Computed values

tetragonal germanium dioxide (GeO2), external pressure of 8 GPa / DFT (PBEsol) / S at 298.15 K: 41.07 J/(mol K) [experimental value: GeO2 (tetragonal, P42/mnm) at ambient pressure: standard entropy = 9.5 cal/(mol K) (298 K)]
HT-lithium cobalt oxide (LiCoO2), external pressure of 15 GPa / DFT (PBEsol) / wavenumber of the lowest-lying optical phonon at the Brillouin zone centre (negative if imaginary): 331.2 cm⁻¹ / average linear CTE at 300 K: 7.118 ×10⁻⁶ K⁻¹ / Grüneisen parameter at 300 K: 1.226 / heat capacity at constant pressure (300 K): 67.60 J/(mol K) / S at 298.15 K: 45.40 J/(mol K) [experimental value: LiCoO2 (R-3m) at ambient pressure: linear thermal expansion coefficient = 13 10⁻⁶/K (polycrystal, 95% dense, 323 to 673 K, dilatometry), heat capacity = 71.56 J/(mol K) (298.15 K, adiabatic calorimetry), standard entropy = 52.44 J/(mol K) (298.15 K, adiabatic calorimetry)]
Hf$_4$C$_3$N (space group Pm$\bar{3}$m, no. 221) / PET-OMAD-S (machine-learned potential) / average linear CTE at 300 K: 6.305 ×10⁻⁶ K⁻¹ / Grüneisen parameter at 300 K: 1.721 / heat capacity at constant pressure (300 K): 154.48 J/(mol K) / S at 298.15 K: 165.36 J/(mol K)
Li2ZnSi (space group F-43m), element: Zn / PBEsol, harmonic, at constant volume / PBEsol harmonic phonon heat capacity C$_V$ at 298 K: 86.0 J/(mol K)
In$_3$As$_2$Sb (space group I$\bar{4}$m2, no. 119) / PET-OMAD-S (machine-learned potential) / wavenumber of the lowest-lying optical phonon at the Brillouin zone centre (negative if imaginary): 40.75 cm⁻¹ / average linear CTE at 300 K: 5.710 ×10⁻⁶ K⁻¹ / Grüneisen parameter at 300 K: 0.623 / heat capacity at constant pressure (300 K): 144.18 J/(mol K) / S at 298.15 K: 248.10 J/(mol K)
silicon carbide (SiC) (space group Imm2, no. 44) / PET-OMAD-S (machine-learned potential) / wavenumber of the lowest-lying optical phonon at the Brillouin zone centre (negative if imaginary): 299.5 cm⁻¹ / average linear CTE at 300 K: 3.054 ×10⁻⁶ K⁻¹ / Grüneisen parameter at 300 K: 0.747 / heat capacity at constant pressure (300 K): 29.84 J/(mol K) / S at 298.15 K: 21.20 J/(mol K) [experimental value: SiC (6-layer polytype, P63mc): standard entropy = 16.5 J/(mol K) (298.15 K, evaluated compilation); SiC (phase not stated): linear thermal expansion coefficient = 4.2 10⁻⁶/K (typical value), Grüneisen parameter = 0.76 (high-temperature value, thermal expansion), heat capacity = 26.86 J/(mol K) (298 K)]
TbCo2B2 (space group I4/mmm) / PBEsol, harmonic, at constant volume / PBEsol harmonic phonon heat capacity C$_V$ at 298 K: 97.0 J/(mol K)
TiSiSe (space group P4/nmm, no. 129) / PET-OMAD-S (machine-learned potential) / S at 298.15 K: 74.85 J/(mol K)
rock-salt YTe (space group Fm-3m), at: X / r2SCAN+rVV10, harmonic / r2SCAN ratio of the top to the bottom of the first phonon gap (1 if gapless): 1.06 / zero-point energy (ZPE) calculated with r2SCAN: 20.4 meV per atom / r²SCAN-calculated S$_{vib}$ at 298 K: 89.8 J/(mol K) / frequency ω of the lowest phonon branch at q = X with the r2SCAN functional (imaginary values reported as negative): 10 cm⁻¹
Cu$_2$As (space group P4/nmm, no. 129) / DFT (PBEsol) / wavenumber of the lowest-lying optical phonon at the Brillouin zone centre (negative if imaginary): 68.20 cm⁻¹ / average linear CTE at 300 K: 18.04 ×10⁻⁶ K⁻¹ / Grüneisen parameter at 300 K: 2.319 / heat capacity at constant pressure (300 K): 75.24 J/(mol K) / S at 298.15 K: 114.03 J/(mol K)
rutile tin dioxide (SnO2) (space group P4$_2$/mnm, no. 136) / PET-OMAD-S (machine-learned potential) / average linear CTE at 300 K: 4.051 ×10⁻⁶ K⁻¹ / Grüneisen parameter at 300 K: 0.844 / heat capacity at constant pressure (300 K): 56.88 J/(mol K) / S at 298.15 K: 55.92 J/(mol K) [experimental value: linear thermal expansion coefficient = 4 10⁻⁶/K (298 to 623 K), Grüneisen parameter = 0.892 (rutile, 298 K, thermodynamic, from measured expansion, bulk modulus and heat capacity), heat capacity = 52.95 J/(mol K) (rutile, 298 K), standard entropy = 49 J/(mol K) (tetragonal, 298.15 K)]
sodium lanthanum oxide (NaLaO$_2$) (space group R$\bar{3}$m, no. 166) / a learned potential, harmonic, at constant volume, on a structure that the potential relaxed and DFT didn't / harmonic heat capacity at 298 K by a learned potential: 88.0 J/(mol K)